Q: What does r²SCAN give for AgIn5Sc6 in Cmmm, orthorhombic?
A: The energy above hull is 15 meV/atom, the cohesive energy is 3.75 eV/atom, the states at Fermi level is 0.54 per eV per atom, the unenhanced Sommerfeld coefficient is 15.4 mJ/(mol K²) and the density is 6.02 g/cm³.

Task: estimate the r²SCAN result for CTa3Zn3 in Fd-3m, cubic.
Answer: energy above hull 0.0 meV/atom, cohesive energy 5.52 eV/atom, states at Fermi level 0.32 per eV per atom, unenhanced Sommerfeld coefficient 5.25 mJ/(mol K²), density 12.58 g/cm³ and formation energy with spin-orbit coupling -0.400 eV/atom

Q: What does r²SCAN give for tetragonal tin monophosphide (SnP)?
A: The energy above hull is 41 meV/atom, the cohesive energy is 3.33 eV/atom, the states at Fermi level is 0.24 per eV per atom, the unenhanced Sommerfeld coefficient is 1.14 mJ/(mol K²), the density is 5.55 g/cm³ and the formation energy with spin-orbit coupling is -0.006 eV/atom.
Measurements on SnP (I4mm) find a density of 5.68 g/cm³ (GeP type, tetragonal, high-pressure phase quenched to ambient, powder X-ray diffraction).

Q: What does r²SCAN give for Rh4Sc11 in Fm-3m, cubic?
A: The energy above hull is 0.0 meV/atom, the cohesive energy is 5.01 eV/atom, the states at Fermi level is 0.84 per eV per atom, the unenhanced Sommerfeld coefficient is 29.7 mJ/(mol K²) and the density is 5.03 g/cm³.

Q: What does r²SCAN give for N6Np2PuSr3 in C2/m, monoclinic?
A: The energy above hull is 2 meV/atom, the cohesive energy is 5.20 eV/atom, the states at Fermi level is 0.35 per eV per atom, the unenhanced Sommerfeld coefficient is 9.8 mJ/(mol K²), the density is 8.92 g/cm³ and the formation energy with spin-orbit coupling is -1.381 eV/atom.

Task: estimate the r²SCAN result for Y10Mn13C18 in I-43m.
Answer: vibrational entropy (50 K) 29 J/(mol K), vibrational entropy (100 K) 168 J/(mol K), vibrational entropy (200 K) 496 J/(mol K), vibrational entropy (298 K) 779 J/(mol K), vibrational entropy (600 K) 1390 J/(mol K) and vibrational entropy (1000 K) 1886 J/(mol K)

Q: What does r2SCAN+U+rVV10 give for As2O9V3 in P4bm, tetragonal?
A: The isochoric heat capacity (50 K) is 36 J/(mol K), the isochoric heat capacity (100 K) is 101 J/(mol K), the isochoric heat capacity (200 K) is 197 J/(mol K), the isochoric heat capacity (298 K) is 253 J/(mol K), the isochoric heat capacity (600 K) is 316 J/(mol K) and the isochoric heat capacity (1000 K) is 336 J/(mol K).

Task: estimate the r²SCAN result for La2Pt2Ag in P4/mbm.
Answer: energy above hull 20 meV/atom, cohesive energy 5.42 eV/atom, states at Fermi level 0.69 per eV per atom, unenhanced Sommerfeld coefficient 8.10 mJ/(mol K²), density 10.63 g/cm³ and formation energy with spin-orbit coupling -0.962 eV/atom

Q: What does r²SCAN give for CrNbSi in P-62m, hexagonal?
A: The vibrational entropy (50 K) is 3.0 J/(mol K), the vibrational entropy (100 K) is 16.2 J/(mol K), the vibrational entropy (200 K) is 47.1 J/(mol K), the vibrational entropy (298 K) is 71.4 J/(mol K), the vibrational entropy (600 K) is 120.0 J/(mol K) and the vibrational entropy (1000 K) is 157.2 J/(mol K).

Task: estimate the PBEsol+DMFT result for ZrPdNiSn in F-43m.
Answer: electronic heat capacity coefficient γ 5.244 mJ/(mol K²)

Q: What does PBEsol+DMFT give for La2Rh3Zn in R-3m, rhombohedral?
A: The electronic heat capacity coefficient γ is 7.236 mJ/(mol K²).

Task: estimate the r²SCAN result for NaFe4Sb12 in Im-3.
Answer: energy above hull 37 meV/atom, cohesive energy 2.97 eV/atom, states at Fermi level 0.35 per eV per atom, unenhanced Sommerfeld coefficient 13.9 mJ/(mol K²), density 7.23 g/cm³ and formation energy with spin-orbit coupling -0.013 eV/atom
As measured, it has a Sommerfeld coefficient of 145 mJ/(mol K²) (below 14 K, from the heat capacity, on a polycrystal).

Task: estimate the r²SCAN result for Mn6Rh5Pt in Cmmm.
Answer: energy above hull 9 meV/atom, cohesive energy 4.83 eV/atom, states at Fermi level 0.49 per eV per atom, unenhanced Sommerfeld coefficient 13.9 mJ/(mol K²), density 10.15 g/cm³ and formation energy with spin-orbit coupling -0.470 eV/atom

Task: estimate the r²SCAN result for Y4RhAg in F-43m.
Answer: energy above hull 3 meV/atom, cohesive energy 4.58 eV/atom, states at Fermi level 0.85 per eV per atom, unenhanced Sommerfeld coefficient 12.06 mJ/(mol K²) and density 6.12 g/cm³

Task: estimate the PBEsol+DMFT result for anti-CdI2-type Ti2O in P-3m1 (+1% uniaxial strain along [0001]).
Answer: electronic heat capacity coefficient γ 3.036 mJ/(mol K²)

Task: estimate the r²SCAN result for CsNbF6 (cesium hexafluoroniobate) in R-3, rhombohedral.
Answer: vibrational entropy (50 K) 52.8 J/(mol K), vibrational entropy (100 K) 114.4 J/(mol K), vibrational entropy (200 K) 203.2 J/(mol K), vibrational entropy (298 K) 266.4 J/(mol K), vibrational entropy (600 K) 392.8 J/(mol K) and vibrational entropy (1000 K) 492.0 J/(mol K)